r²SCAN run on HfTiAs2 (P63mc) finished: Hf-site V_zz = -7.48 ×10²¹ V/m², asymmetry parameter of the electric field gradient at Hf = 0.00, absolute value of the nuclear quadrupole coupling constant of hafnium = 609 MHz, highest pure quadrupole resonance frequency of hafnium = 131 MHz, Ti-site V_zz = -1.98 ×10²¹ V/m², asymmetry parameter of the electric field gradient at Ti = 0.00
HSE06+D3 run on Cr₂O₃ (R3̄c) finished: C33 = 379 GPa, C44 = 168 GPa, C66 = 115 GPa [measured: C33 = 362 GPa (eskolaite, 298 K), C44 = 159 GPa (single crystal)]
r²SCAN run on Al₇ZnCa₂ (P4̄m2) finished: 3d-projected electron count per Zn site in the occupied bands = 9.9, zinc 3d band centre (filled states only, Fermi level at zero) = -7.80 eV, 3p-projected electron count per Al site in the occupied bands = 2.6, aluminum 3p band centre (filled states only, Fermi level at zero) = -3.28 eV
r2SCAN+U run on RhNiCaO₄ (C2/c) finished: mean Bader effective charge Q_B of Ca = 1.59 e, mean Bader effective charge Q_B of Ni = 1.30 e, mean Bader effective charge Q_B of Rh = 1.54 e, mean Bader effective charge Q_B of O = -1.11 e
r2SCAN+rVV10 run on ZrMnSe₃ (P2₁/m) finished: E(VB) − E(VB−1) in the spin channel of the valence-band maximum = 0.03 eV
HSE06 run on ZnNi2AsO6 (P1) finished: calculated E_g^dir = 2.19 eV
r²SCAN run on Ga₂CuPd (P4/mmm) finished: imaginary part of the interband dielectric function at 3 eV = 8.3, imaginary part of the interband dielectric function at 5 eV = 8.4
HSE06 with spin–orbit coupling run on CsNb(PO4)2 (C2/m), holes (remark: The holes are so heavy that they may hop rather than move in bands, which the calculation assumes) finished: peak τ-scaled power factor σS²/τ at 300 K = 7.8 ×10¹⁰ W/(m K² s), peak τ-scaled power factor σS²/τ at 600 K = 10 ×10¹⁰ W/(m K² s), peak τ-scaled power factor σS²/τ at 900 K = 11 ×10¹⁰ W/(m K² s)